In the gas phase, calcium (Ca) has an ionization potential of 6.11 eV as a free atom.

Tables give the ionization potential of ytterbium (Yb) as 6.25 eV.

The ionization potential of hydrogen (H) is 13.60 eV.

The ionization potential of rubidium (Rb) is 4.18 eV.

The ionization potential of the strontium (Sr) atom is 5.69 eV.

What is the ionization potential of oxygen (O)? It is 13.62 eV.

The measured ionization potential of cerium (Ce) is 5.54 eV.

For zirconium (Zr), the ionization potential is 6.63 eV.

The measured ionization potential of palladium (Pd) is 8.34 eV.

The ionization potential of chromium (Cr) is 6.77 eV.